Computed values

According to HSE, C2 In13 [R-3m] has a theoretical band gap of 0.00 eV. At the HSE level, Ag3 Al4 Ti1 [P4/mmm] shows a theoretical band gap of 0.00 eV. At the HSE level, Hg1 Mg2 Te6 Zn3 [P3m1] shows a theoretical band gap of 1.42 eV. At the HSE level, Mg1 Na2 O4 Si1 [Pc] shows a theoretical band gap of 5.64 eV. According to r²SCAN+U, Ca1 Mg30 Ni1 O32 [P4/mmm] has a theoretical band gap of 4.01 eV. According to TASK, H1 I1 Rb2 Se1 [P2_1/m] has a theoretical band gap of 5.55 eV. According to r²SCAN+rVV10, K2 S4 Tl1 U1 [P2/m] has a theoretical band gap of 0.78 eV. At the HSE level, Zn3Mg2STe4 [R3m] shows a theoretical band gap of 1.40 eV. According to HSE, skutterudite Co2Ge3S3 has a theoretical band gap of 1.19 eV. According to HSE, Ga2 O6 Sr3 [P2_1/c] has a theoretical band gap of 4.40 eV. At the r²SCAN+rVV10 level, Ag2 Br8 K1 Re1 [P-1] shows a theoretical band gap of 0.10 eV. At the HSE level, Sc4GeTe2Se [P2/m] shows a theoretical band gap of 0.00 eV. According to HSE, Al1 K1 Te2 [I4/mcm] has a theoretical band gap of 2.43 eV. According to HSE, C32H26N2 [P-1] has a theoretical band gap of 3.18 eV. At the PBEsol+DMFT level, vanadium(II) selenide [P6_3/mmc] (+2% equibiaxial strain in (0001)) (remark: not the ground state) shows a theoretical band gap of 0.68 eV. Measurements on Cd3P2 (P42/nmc) find a band gap of 0.56 eV (tetragonal, low temperature, from Kane-model analysis, optical measurements). According to HSE, tetragonal tricadmium diphosphide (r2SCAN-optimized structure) has a theoretical band gap of 0.67 eV. At the GGA-PBEsol level, Ge1 N4 Sn1 Zn2 [I-4] (ε_[001] = -1%, uniaxial) shows a theoretical band gap of 0.75 eV. According to DFT-LDA, a film with its surfaces parallel to the (100) planes of Cu1 Mg4 Zn1 (ca. 13 Å thick, outermost magnesium exchanged for indium) has a theoretical band gap of 0.00 eV. According to r²SCAN, RuVO4 [P21] has a theoretical band gap of 0.00 eV. According to HSE, Ba1 Fe1 O10 Si4 [P4/nmm] has a theoretical band gap of 4.06 eV. In the lab, CsCuBr3 (orthorhombic, face-sharing octahedral dimers, C2221) shows a band gap of 1.8 eV (powder, 300 K, diffuse reflectance UV-Vis). According to HSE12, CsCuBr3 [I4/mmm] has a theoretical band gap of 0.60 eV. At the HSE level, Au1 In4 P2 [C2/m] (remark: doubtful: it relaxed to a cell whose proportions differ from the given one's by over 8%) shows a theoretical band gap of 0.00 eV. At the HSE level, C10H12CuN8O [P-1] shows a theoretical band gap of 3.22 eV. At the DFT-LDA level, Ga3 In1 Se8 Tl4 [P3m1] shows a theoretical band gap of 0.00 eV. According to HSE, Ag2 Cl8 Os1 Pb1 [P2/m] has a theoretical band gap of 0.84 eV. According to GLLB-SC, Ba1 Ca1 Hg1 P2 [Cmc2_1] has a theoretical band gap of 1.28 eV. At the r²SCAN level, scandium(III) fluoride [R-3c] shows a theoretical band gap of 7.06 eV. When unstrained C (diamond, Fd-3m) is measured, the band gap is 5.47 eV. According to GFN1-xTB (tight binding), rhombohedral graphite (C) [R-3m] (+1.5% uniaxial strain along [11-20]) has a theoretical band gap of 0.00 eV. At the HSE level, Cd1 N6 Sn3 Zn2 [Pc] shows a theoretical band gap of 1.15 eV. Experimentally, Zn2SiO4 (willemite, R-3) has a band gap of 5.4 eV. At the HSE level, zinc orthosilicate [I-42d] shows a theoretical band gap of 4.74 eV. At the HISS level, zircon-type gadolinium orthovanadate shows a theoretical band gap of 5.16 eV. At the r²SCAN+U level, Cu6 Fe1 O8 [Fm-3m] shows a theoretical band gap of 0.00 eV.